First-principles data

formula  space group  case  theory  remark  result  lab value
Na2PbThSe4  P2/m  -  HSE  -  calculated bandgap 2.04 eV  -
α-BeCl2  Ibam  Sc on Be's site  r2SCAN+rVV10 with HSE06 band edges  -  ZPL energy for hole capture by the 0 charge state 4.32 eV; relaxation energy for hole capture in charge state 0 0.58 eV; mean phonon energy of the q → q + 1 hole-capture transition with q = 0 45 meV; S (Huang–Rhys, lower bound) for h⁺ capture at q = 0 13.0; classical activation energy for non-radiative capture of a hole by the defect with charge 0 6.03 eV; luminescence band maximum for radiative capture of a hole by the defect with charge 0 3.74 eV  -
KNa2NiO2  P21/c  -  r²SCAN  -  size of the Ni NMR quadrupolar coupling C_Q 66.6 MHz; highest Ni NQR frequency 38.2 MHz  -
monoclinic aluminum orthoniobate  -  Al-on-Nb antisite defect (Al_Nb)  r2SCAN with HSE06 band edges  -  luminescence band width at 300 K for capture of a hole by the defect with charge -2 0.67 eV  -
Rb3Os2Br9  P63/mmc  -  r2SCAN+rVV10  -  rate of change of the band gap with pressure -59.6 meV/GPa; calculated derivative of the band gap with respect to ln V 1.10 eV; calculated derivative of the smallest direct gap with respect to ln V 0.63 eV; bulk modulus 18.5 GPa  -
monoclinic ScOF  P21/c  wavelength: 160, thickness: 2000, diameter: 50, bias: 3, gap: HSE06, bands: semilocal  a photodiode's simulation (drift-diffusion, with HSE06's gap and AMSET on r2SCAN's bands)  -  quantum efficiency at a wavelength of 160 nm 100 %  -
Mg2Rh5SnB2  P4/mbm  -  r²SCAN  -  ΔE_f -0.63 eV per atom  -
SnGe3Te4  Pmn21  -  GW (G₀W₀@r2SCAN)  -  calculated bandgap 0.83 eV  -
Li5In4  P-3m1  -  r²SCAN  -  incompressibility 36 GPa  -
ScRu2Ga  P4/mmm  -  r²SCAN  -  rigidity modulus 79.1 GPa; E-modulus 207 GPa; transverse contraction ratio 0.31; crystal density 8.79 g/cm3; bulk modulus 178 GPa; universal anisotropy index A^U 0.04  -
La2Ag2GeSi  P-6m2  -  r²SCAN  -  C11 155 GPa; C12 59.3 GPa; C13 45.6 GPa; C33 106 GPa; C44 41.4 GPa  -
Cu3TaS2Te2  Cmm2  -  r2SCAN+SOC  doubtful: it includes the strain energy of another functional's geometry  ΔE_f -0.53 eV per atom  -
Ag2CdGeTe3S  Cm  Cm order with 50% unlike pairs  GW (G₀W₀@HSE06)  -  calculated bandgap 0.96 eV  -
Y5Co2Te2  Cmcm  -  r2SCAN+rVV10  -  zz component of the Te electric-field-gradient tensor in its principal axis system 4.87 ×10²¹ V/m²; Te quadrupolar asymmetry parameter η_Q 0.63  -
La3Ir2Cu4  C2/m  -  r²SCAN  -  real part of the relative permittivity at 633 nm 3.6; dielectric loss factor ε″ at 633 nm wavelength 25  -
Y6Ir5Zn  Immm  -  r²SCAN  -  CIELAB lightness L* 74; a* 9; b* 13; CIELAB chroma C* 16  -
Sr2MnCmO6  P21/c  -  r2SCAN+U  -  zz component of the Sr electric-field-gradient tensor in its principal axis system -3.87 ×10²¹ V/m²; Sr quadrupolar asymmetry parameter η_Q 0.45; size of the Sr NMR quadrupolar coupling C_Q 28.6 MHz; highest Sr NQR frequency 4.68 MHz; zz component of the Mn electric-field-gradient tensor in its principal axis system 0.44 ×10²¹ V/m²; Mn quadrupolar asymmetry parameter η_Q 0.48  -
C32H36FeN4  P-1  -  r2SCAN+rVV10  -  incompressibility 14 GPa  -
CrMn5Ru2  C2  -  r²SCAN  -  zz component of the Cr electric-field-gradient tensor in its principal axis system 1.73 ×10²¹ V/m²; Cr quadrupolar asymmetry parameter η_Q 0.37; size of the Cr NMR quadrupolar coupling C_Q 6.27 MHz; highest Cr NQR frequency 3.21 MHz; zz component of the Ru electric-field-gradient tensor in its principal axis system -2.49 ×10²¹ V/m²; Ru quadrupolar asymmetry parameter η_Q 0.91  -
anatase titanium(IV) oxide  I41/amd  Ag interstitial (Ag_i)  HSE  further charges may be stable  luminescence band width at 300 K for capture of a hole by the defect with charge +1 0.64 eV  -
Ca2Pd6P  R-3m  -  r²SCAN  -  zz component of the Ca electric-field-gradient tensor in its principal axis system 0.20 ×10²¹ V/m²; Ca quadrupolar asymmetry parameter η_Q 0.00; size of the Ca NMR quadrupolar coupling C_Q 0.199 MHz; highest Ca NQR frequency 0.043 MHz; zz component of the P electric-field-gradient tensor in its principal axis system -1.94 ×10²¹ V/m²; P quadrupolar asymmetry parameter η_Q 0.00  -
clinopyroxene zinc metasilicate  -  -  r²SCAN  -  zz component of the Si electric-field-gradient tensor in its principal axis system -2.18 ×10²¹ V/m²; Si quadrupolar asymmetry parameter η_Q 0.34  -
La2OS2  Cmc21  absolute temperature 600 K  r²SCAN  -  median velocity of phonons carrying heat along the worst-conducting direction 1.9 km/s; τ_median of heat carriers along the axis of smallest κ 5.0 ps  -
Y2Pt6B  P-3m1  -  r²SCAN  -  absorption cross section per unit volume of a small sphere in water from 400 to 700 nm 10 μm²/μm³; absorption cross section per unit volume of a small sphere in water from 700 to 1350 nm 3.5 μm²/μm³  -
Ni2CuAl  I4/mmm  -  r²SCAN  -  spectral width of the hyperbolic regime 0.00 eV; average interband dielectric loss factor ε″ over the 800–2500 nm band 25  -
YAG (yttrium aluminium garnet)  Ia-3d  -  RPBE  without LO-TO splitting  ω_max(Γ) 814 cm⁻¹  highest zone-centre phonon = 857 cm⁻¹ (garnet, powder, 300 K, Raman spectroscopy)
SnGeSi2  I-42d  -  HSE06 + SOC  -  a-axis Seebeck coefficient α_a (undoped, T = 600 K) -188 uV/K; a-axis Seebeck coefficient α_a (undoped, T = 900 K) -131 uV/K; undoped c-axis Seebeck coefficient at 600 K 147 uV/K; undoped c-axis Seebeck coefficient at 900 K 44 uV/K  -
La4C7  P21/c  -  r²SCAN  -  shortest C–C distance 1.32 Å; shortest La–C bond length 2.57 Å  -
Mn5N  P-6m2  -  GGA-PBEsol  -  incompressibility 326 GPa  -
Ta4ZnSnC2  P-6m2  -  r²SCAN  -  ΔE_f -0.40 eV per atom  -
TlCrVCl6  P-31c  -  r2SCAN+U+rVV10  -  atomic volume 26.6 Å^3/atom  -
La5Ga3  C2/m  -  r²SCAN  -  net spin moment 0.00 μB per atom  -